With optB86b-vdW, we obtain for B2 cobalt aluminide an average volume per atom of 11.4 Å³/atom.
With DFT-PBEsol, we obtain for VTaC2 in P-6m2 an average volume per atom of 11.7 Å³/atom.
Calculations on sodium thallium molybdenum fluoride (NaTl2MoF6) in Fm-3m, cubic with r2SCANh yield an average volume per atom of 15.9 Å³/atom. In experiments on it, the volume is 16.17 Å³/atom (diffraction).
With DFT-PBE, we obtain for strontium silver arsenide (SrAgAs) in P63/mmc, hexagonal an average volume per atom of 25.5 Å³/atom. Experiment gives it a volume of 24.55 Å³/atom (diffraction).
With PBE+D3, we obtain for antifluorite sodium oxide an average volume per atom of 13.9 Å³/atom. As measured, it has a volume of 14.25 Å³/atom (diffraction).
With AM05+SOC, we obtain for rutile tin dioxide in P42/mnm, tetragonal (-3% biaxial strain in the (001) plane) an average volume per atom of 11.8 Å³/atom. As measured, unstrained SnO2 (P42/mnm) has a volume of 11.91 Å³/atom (diffraction).
Calculations on rock salt tantalum carbide in Fm-3m, cubic (-0.5% biaxial strain in the (001) plane) with DFT-PBEsol yield an average volume per atom of 10.8 Å³/atom. Experiment gives unstrained TaC (Fm-3m) a volume of 11.04 Å³/atom (diffraction).
With r2SCANh, we obtain for calcium cadmium oxide (CaCdO2) in I41/amd, tetragonal an average volume per atom of 13.3 Å³/atom.
Calculations on strontium platinum gallium germanide (Sr2PtGaGe2) in Imm2, orthorhombic with r2SCAN+rVV10 yield an average volume per atom of 23.7 Å³/atom.
Calculations on cadmium zinc sulfide (CdZnS2) in P-4m2, tetragonal (+2.4% biaxial strain in the (001) plane) with PBE+D3(BJ) yield an average volume per atom of 22.8 Å³/atom.
With r2SCAN+D4, we obtain for PBr5 (phosphorus pentabromide) in P-43m, cubic an average volume per atom of 36.6 Å³/atom. When PBr5 (Pbcm) is measured, the volume is 32.83 Å³/atom (diffraction).
With DFT-r2SCAN, we obtain for rubidium potassium technetium chloride (RbKTc2Cl6) in Fm-3m, cubic an average volume per atom of 29.4 Å³/atom.